First-principles data

When Heusler MnCo2Si is calculated with r2SCAN meta-GGA, the magnetic moment is 1.25 μB/atom. Experiment gives MnCo2Si (Fm-3m) a saturation moment per atom of 1.268 μB (L2_1 full Heusler, 4 K, neutron diffraction). We ran HSE06 hybrid DFT on carbon at the oxygen position in La3BO3N2 [Pnma, No. 62] (site 4c at 0.4 0.25 0.42) and found that its charge-state transition level (-1/-2) referenced to the VBM is 1.95 eV and its charge-state transition level (-1/-2) under the CBM is 0.20 eV. We ran HSE06 hybrid DFT on Tl2SrCrCl6 [P-1, No. 2] and found that its magnitude of the largest Cr magnetic moment within atomic spheres is 3.45 μ_B. When a (110)-oriented film of MnNi3Ga (about 8 Å thick (on the ordered crystal's own axes), with Pt for the outermost Ni) is calculated with HISS (remark: doubtful: the cells may differ in a second way, such as a distortion that only some of them made, so their differences needn't come from the stated change), the magnetic moment is 1.24 μB/atom. We ran DFT (PBEsol) on Cs2Au6Se3S [Cm, No. 8] and found that its incompressibility is 13 GPa. We ran r²SCAN+rVV10 on Ta2Se9 [P-1, No. 2] and found that its shear modulus of elasticity is 12.3 GPa, its modulus of elasticity in tension is 31.2 GPa, its Poisson ratio is 0.27, its calculated density is 6.27 g/cm³, its hydrostatic bulk modulus is 18.4 GPa and its Ranganathan–Ostoja-Starzewski anisotropy index is 2.1. When (H3O)F [Pnma, No. 62] is calculated with HSE06 hybrid DFT, the calculated smallest direct gap is 9.19 eV and the calculated fundamental gap including spin–orbit effects is 9.19 eV. When Rb3U3GeSe8 [R-3m] is calculated with r²SCAN+rVV10, the nearest-neighbour bond length d(U–Se) is 2.86 Å, the nearest-neighbour bond length d(Ge–Se) is 2.87 Å and the nearest-neighbour bond length d(Rb–Se) is 3.40 Å. We ran DFT (PBEsol) on K2AuBr2Cl2 [Cmmm] and found that its formation energy per atom is -1.23 eV atom⁻¹. We ran r²SCAN+U+rVV10 on CsNiFe2Cl8 [C2/m, No. 12] and found that its density of states at the Fermi level is 0.66 per eV per atom. We ran r2SCAN meta-GGA on Ba7In3N2 [Cmmm] and found that its ⟨q_Bader⟩(Ba) is 1.14 e, its ⟨q_Bader⟩(In) is -1.43 e and its ⟨q_Bader⟩(N) is -1.85 e. When kesterite-type copper zinc tin sulfide is calculated with rev-vdW-DF2, the calculated bandgap energy is 0.06 eV. When LaNbF7 [Pmmm, No. 47] is calculated with r²SCAN+rVV10 (remark: the magnetic order is undecided), the magnetic moment is 0.11 μB/atom. We ran DFT (PBEsol) on CoCrH6 [R-3, No. 148] and found that its largest single-site spin moment (m_max) is 2.714 μ_B. When Sr8Ag3Au2 [Cmmm, No. 65] is calculated with r2SCAN meta-GGA, the total DOS at the Fermi energy calculated with SOC is 0.90 per eV per atom. We ran r²SCAN+rVV10 on amorphous hafnium titanium oxide (Ti/(Hf+Ti) = 0.15) (remark: a learned potential made the glass) and found that its minimum thermal conductivity κ_min at 300 K from the Cahill model is 0.96 W m⁻¹ K⁻¹, its high-temperature k_min from the Cahill model is 1.1 W m⁻¹ K⁻¹, its longitudinal wave velocity is 4.99 km/s and its shear wave velocity is 2.58 km/s. When Cu(IO3)2 [P21/m] is calculated with r²SCAN+rVV10 (remark: the magnetic order is undecided), the largest atom-resolved magnetic moment is 0.69 μ_B, the magnetization is 0.09 T and the energy of the lowest non-ferromagnetic order relative to the ferromagnetic state is 0.0 meV per magnetic atom. We ran r²SCAN+DMFT at 600 K on Ag4Cu5O10 [C2/m, No. 12] and found that its spectral weight on magnetic ions normalised to the total at the poorer edge of the DMFT energy gap, assigned 0 if there is no gap or a broad band sets it is 0.00 %. When zinc antimonite (ZnSb2O4) [P42/mbc, No. 135] is calculated with HSE06 hybrid DFT, the calculated bandgap energy is 3.63 eV. We ran HSE06+D3(BJ) on Hf2SSe2Te [P3m1, No. 156] (-0.75% uniaxial strain along [11-20]) and found that its average DOS within approximately ±0.2 eV of the Fermi level is 0.147 states/eV per atom, its energy relative to the unstrained structure is 0.502 meV atom⁻¹ and its uniaxial stress (+ tensile, − compressive) is -0.907 GPa. When lithium borocarbide (LiBC) [P63/mmc, No. 194] is calculated with r2SCAN meta-GGA, the lattice thermal conductivity along the a axis at 300 K from the Boltzmann transport equation with r2SCAN is 129.39 W m⁻¹ K⁻¹, the lattice contribution to the thermal conductivity along b at 300 K (Boltzmann transport, r2SCAN meta-GGA) is 129.39 W m⁻¹ K⁻¹, the lattice contribution to the c-axis thermal conductivity at 300 K from Boltzmann transport theory at the r2SCAN level is 27.11 W m⁻¹ K⁻¹, the phonon mean free path at 50% cumulative lattice thermal conductivity at 300 K (BTE, r2SCAN) is 40.9 nm, the average LTC at 300 K excluding isotope scattering, from r2SCAN Boltzmann transport calculations is 108.19 W m⁻¹ K⁻¹ and the 4ph scattering rate Γ_4ph normalised by the total rate for heat-carrying modes at 300 K (BTE with r2SCAN force constants) is 10.9 %. We ran r2SCAN meta-GGA on SrYAgS3 [Pnma, No. 62] and found that its distance to the convex hull is 29 meV atom⁻¹, its atomization energy per atom is 4.79 eV atom⁻¹ and its calculated density is 4.55 g/cm³. We ran r2SCAN meta-GGA on a (010) slab of NbSn2 [Fddd, No. 70] (terminated by half a layer of Nb2Sn2 over Sn) and found that its isotropic part of the surface stress tensor (positive for tension) is 0.9 N/m. We ran r2SCAN meta-GGA on KNaPaF6 [P-3, No. 147] and found that its largest on-site spin moment (sphere-integrated) is 0.81 μ_B.